DFT results

When Gd₂(C₃H₂O₆)₃·6H₂O (#155) is calculated with r2SCAN+rVV10, the bulk modulus B_0 is 41 GPa.

We ran mBEEF on YLuSi₂O₇ (#5) and found that its atomic volume is 13 Å^3/atom.

We ran r2SCAN+rVV10 with HSE06 band edges on ZnAs₂(100) deposited on Sr₃P₄(010) and found that its hole barrier from ZnAs₂ into Sr₃P₄ is 0.265 eV and its electron barrier from Sr₃P₄ into ZnAs₂ is -0.356 eV.

When AgBiOSe (#129) (+3% (110) biaxial strain, out-of-plane dimension fixed) is calculated with mBJ, the theoretical bandgap is 1.0 eV. Experimentally, unstrained AgBiOSe (P4/nmm) has a band gap of 0.95 eV (powder, diffuse reflectance).